Formula & Space group & System & Method & Remark & Result & expt. \\
\hline
In8PdY2 & P4/mmm, tetragonal & - & DFT (r2SCAN) & - & modulus of elasticity in shear 29.9 GPa; Young's modulus (Y) 78.0 GPa; Poisson's ratio (μ) 0.30; ρ 7.63 g/cm³; bulk modulus 66.7 GPa; universal anisotropy index (5G_V/GR + KV/KR − 6) 0.08 & - \\
Al2HgGeAs4 & I-42m, tetragonal & - & DFT (r2SCAN) & - & modulus of elasticity in shear 38 GPa; Young's modulus (Y) 97 GPa & - \\
BeTe (110) contacted by NbB & - & - & r2SCAN with HSE06 band edges & this method failed its lab check & n-SBH 1.68 eV; p-SBH 0.73 eV & - \\
Ni4Hf3Sb4 & I-42m, tetragonal & CB electrons & r2SCAN + spin-orbit coupling & The undoped crystal's own electrons and holes change the coefficient by 10 μV/K or more up to 10¹⁸ per cm³ at 600 K and up to 10¹⁹ at 900 K, and the second set's often at heavier doping and lower temperature too. Those values hang on the gap, and on giving electrons and holes the same relaxation time. HSE06 gives these bands a gap of 0.84 eV & 900 K Seebeck coefficient when doped to 1e+18 carriers per cubic centimeter -179 uV/K; 900 K Seebeck coefficient when doped to 1e+19 carriers per cubic centimeter -429 uV/K; 900 K Seebeck coefficient when doped to 1e+20 carriers per cubic centimeter -323 uV/K; 900 K Seebeck coefficient when doped to 1e+21 carriers per cubic centimeter -146 uV/K & - \\
La12Fe6Bi & Im-3 & - & DFT (r2SCAN) & - & ρ 6.59 g/cm³ & - \\
PtSi & P4/nmm & (100) surface, ending in half a plane of PtSi over PtSi & DFT (r2SCAN) & - & γ_surf 1.16 J/m² & - \\
Na2LiAlH6 & Fm-3m & - & DFT (r2SCAN) & - & stiffness matrix element C11 70.5 GPa; stiffness matrix element C12 20.3 GPa; stiffness matrix element C44 36.2 GPa & - \\
Gd2GeO5 & Pnma, orthorhombic & - & DFT (r2SCAN) & - & B0 146 GPa & - \\
Bi2CdBaRb2 & Pmc21, orthorhombic & - & r2SCAN+rVV10 & - & energy above hull (E_hull) 0.0 meV per atom; cohesion energy 2.41 eV per atom; ρ 5.98 g/cm³; formation energy with SOC -0.688 eV per atom & - \\
La3AlSi2 & Pnma & - & DFT (r2SCAN) & - & Néel temperature 98 K; T_MFA 223 K; ΘCW 196 K; magnon band width 353 meV & - \\
Ga2TeS4 & I4/m, tetragonal & CB electrons & HSE06 + spin-orbit coupling & - & 300 K Seebeck coefficient when doped to 1e+18 carriers per cubic centimeter -549 uV/K; 300 K Seebeck coefficient when doped to 1e+19 carriers per cubic centimeter -353 uV/K; 300 K Seebeck coefficient when doped to 1e+20 carriers per cubic centimeter -179 uV/K; 300 K Seebeck coefficient when doped to 1e+21 carriers per cubic centimeter -66 uV/K & - \\
Pt3CoSi8 & Cmmm, orthorhombic & - & DFT-PBEsol & - & E_f -0.54 eV per atom & - \\
PdGd (112) surface & Cmcm, orthorhombic & - & DFT (r2SCAN) & - & electron work function 3.24 eV & - \\
AlIr2Mo & P4/mmm, tetragonal & - & DFT-PBEsol & - & wavenumber of the lowest-lying optical phonon at the Brillouin zone centre (negative if imaginary) 114.8 1/cm & - \\
InNi2As & Pbcm, orthorhombic & - & DFT (r2SCAN) & - & Ni 3d PDOS at EF (states/eV/Ni atom) 0.63; In 5s PDOS at EF (states/eV/In atom) 0.062; In 5p PDOS at EF (states/eV/In atom) 0.35; As 4s PDOS at EF (states/eV/As atom) 0.048; As 4p PDOS at EF (states/eV/As atom) 0.41 & - \\
Ge5SeS4 & C2/m, monoclinic & valence-band holes & HSE06 + spin-orbit coupling & - & maximum power factor divided by relaxation time at 300 K with a Seebeck coefficient magnitude of at least 100 μV/K 3.6 ×10¹⁰ W/(m K² s); maximum power factor divided by relaxation time at 600 K with a Seebeck coefficient magnitude of at least 100 μV/K 12 ×10¹⁰ W/(m K² s); maximum power factor divided by relaxation time at 900 K with a Seebeck coefficient magnitude of at least 100 μV/K 34 ×10¹⁰ W/(m K² s) & - \\
monoclinic zinc diphosphide & - & at 300 K & DFT (r2SCAN) & - & κph ∥ a 18 W/m·K; lattice thermal conductivity along the b axis 17 W/m·K; κph ∥ c 20 W/m·K & ZnP2 (P41212): thermal conductivity = 14 W/(m K) (single crystal, 300 K) \\
AuCu4 & I4/m, tetragonal & - & DFT (r2SCAN) & - & mean atoms-in-molecules (AIM) basin volume for Cu 11.4 Å3; mean atoms-in-molecules (AIM) basin volume for Au 18.1 Å3 & - \\
V2AsC & P63/mmc & - & hybrid DFT (HSE06) & - & average DOS within approximately ±0.2 eV of the Fermi level 0.367 states/eV per atom & - \\
Ag3LaSe3 & R-3, rhombohedral & valence-band holes & HSE06 + spin-orbit coupling & - & 300 K Seebeck coefficient when doped to 1e+18 carriers per cubic centimeter 400 uV/K; 300 K Seebeck coefficient when doped to 1e+19 carriers per cubic centimeter 214 uV/K; 300 K Seebeck coefficient when doped to 1e+20 carriers per cubic centimeter 110 uV/K; 300 K Seebeck coefficient when doped to 1e+21 carriers per cubic centimeter 59 uV/K & - \\
Sn2Au4MgBa & R-3m, rhombohedral & - & DFT (r2SCAN) & - & ε2^inter(3 eV) 12; ε2^inter(5 eV) 4.1 & - \\
Sr (111)/TiAl-ended Ti3AlN (001) (antiperovskite type) stack & - & - & r2SCAN+rVV10 & - & W_sep 1.45 J/m²; contact angle 0 deg; interface spacing 2.93 Å & - \\
Ta3O7F (010) surface & Cmmm, orthorhombic & 10.7 Å film & HISS & - & conduction band minimum below the vacuum level 2.56 eV & - \\
Sr2ZnP2 & Ibam & Zn on P's site & hybrid DFT (HSE06) & further charges may be stable & (3+/2+) CTL above the VBM 0.09 eV; (3+/2+) CTL below the CBM 1.31 eV; (2+/+) CTL above the VBM 0.43 eV; (2+/+) CTL below the CBM 0.97 eV; (+/0) CTL above the VBM 0.98 eV; (+/0) CTL below the CBM 0.42 eV & - \\